{"formula": "Nb3Mo3PbGe", "sg": "R3", "case": "+2% uniaxial strain along [0001]", "xc": "PET-OMat-S (machine-learned potential)", "volume [Å³ per atom]": 17}
{"formula": "Na3Ba3As2Bi", "sg": "P-62m", "case": "under 3 GPa", "xc": "HSE06", "volume [Å³ per atom]": 30}
{"formula": "PdTeI", "sg": "P42/mmc", "xc": "r2SCAN+rVV10", "volume [Å³ per atom]": 29}
{"formula": "IrRu", "sg": "P-3m1", "xc": "LDA", "volume [Å³ per atom]": 14}
{"formula": "TaNb2S6", "sg": "Cm", "xc": "optPBE-vdW", "volume [Å³ per atom]": 20}
{"formula": "VO2", "sg": "I41/amd", "xc": "BEEF-vdW", "volume [Å³ per atom]": 11, "experimental value": "VO2 (P21/c): volume 9.84 Å³/atom (diffraction)"}
{"formula": "YScN2", "sg": "P4/nmm", "case": "superlattice period 2 + 2", "xc": "PET-OMat-S (machine-learned potential)", "volume [Å³ per atom]": 13}
{"formula": "Hg2Be2SeTe3", "sg": "P3m1", "case": "+1.6% biaxial strain in the (10-10) plane", "xc": "r2SCAN", "volume [Å³ per atom]": 28}
{"formula": "TiMo5Al2", "sg": "P-4m2", "xc": "vdW-DF2", "volume [Å³ per atom]": 16}
{"formula": "ordered Si0.5Ge2.5N4", "sg": "Pm", "xc": "MACE-MPA-0 (machine-learned potential)", "volume [Å³ per atom]": 12}
{"formula": "VCo2Ni2", "sg": "C2/m", "xc": "r2SCAN", "volume [Å³ per atom]": 11}
{"formula": "Hf6CN", "sg": "P312", "xc": "PET-OMAD-S (machine-learned potential)", "volume [Å³ per atom]": 17}
{"formula": "KGaTe2", "sg": "I-42d", "xc": "HSE06", "volume [Å³ per atom]": 37}
{"formula": "Fe6GaAl5", "sg": "Cmmm", "case": "spins ferromagnetic", "xc": "BEEF-vdW", "volume [Å³ per atom]": 12}
{"formula": "Mg2ZnO3", "sg": "Cmc21", "xc": "BEEF-vdW", "volume [Å³ per atom]": 12}
{"formula": "Hf2TiSe3S3", "sg": "P1", "case": "at 6 GPa", "xc": "PET-OMAD-S+D3(BJ) (machine-learned potential)", "volume [Å³ per atom]": 18}
{"formula": "Ni4BiSn2Sb", "sg": "I4/mmm", "xc": "PET-OMat-S (machine-learned potential)", "volume [Å³ per atom]": 19}
{"formula": "Mg3ZnSTe3", "sg": "R3m", "xc": "PBEsol", "volume [Å³ per atom]": 29}
{"formula": "Ta2RhPd6", "sg": "C2/m", "xc": "r2SCAN", "volume [Å³ per atom]": 15}
{"formula": "CaSnF6", "sg": "Fm-3m", "xc": "r2SCAN", "volume [Å³ per atom]": 19}
{"formula": "KFeO6I", "sg": "P312", "case": "under 5 GPa", "xc": "PBEsol+U", "remark": "doubtful", "volume [Å³ per atom]": 14}
{"formula": "ordered Hf0.875Ti0.125O2", "sg": "P-1", "xc": "HSE06", "volume [Å³ per atom]": 11}
{"formula": "SrYBi", "sg": "I4/mmm", "xc": "r2SCAN+rVV10", "volume [Å³ per atom]": 35}
{"formula": "IrMo4Al5", "sg": "P4/mmm", "xc": "vdW-DF3-opt1", "volume [Å³ per atom]": 15}
{"formula": "Ca4Sn3As5", "sg": "Cm", "xc": "r2SCAN+SOC", "volume [Å³ per atom]": 25}
{"formula": "zincblende magnesium telluride", "xc": "PBEsol", "volume [Å³ per atom]": 33, "experimental value": "MgTe (P63mc): volume 33.00 Å³/atom (diffraction)"}
{"formula": "CeBiOSe2", "sg": "P4/nmm", "xc": "r2SCAN", "volume [Å³ per atom]": 24}
{"formula": "Zn3BeSe4", "sg": "P-43m", "xc": "r2SCAN+rVV10", "volume [Å³ per atom]": 21}
{"formula": "BN", "sg": "F-43m", "case": "-2% biaxial strain in the (111) plane", "xc": "GFN1-xTB (tight binding)", "volume [Å³ per atom]": 6, "experimental value": "unstrained BN (F-43m): volume 5.91 Å³/atom (diffraction)"}
{"formula": "RbK2Cu3P2", "sg": "R-3m", "case": "uniaxially strained by +2.25% along [11-20]", "xc": "r2SCAN+rVV10", "volume [Å³ per atom]": 23}
{"formula": "CsKNa2S2", "sg": "P4mm", "xc": "PBEsol", "volume [Å³ per atom]": 28}
{"formula": "La2PuO6", "sg": "Immm", "xc": "r2SCAN+U", "volume [Å³ per atom]": 14}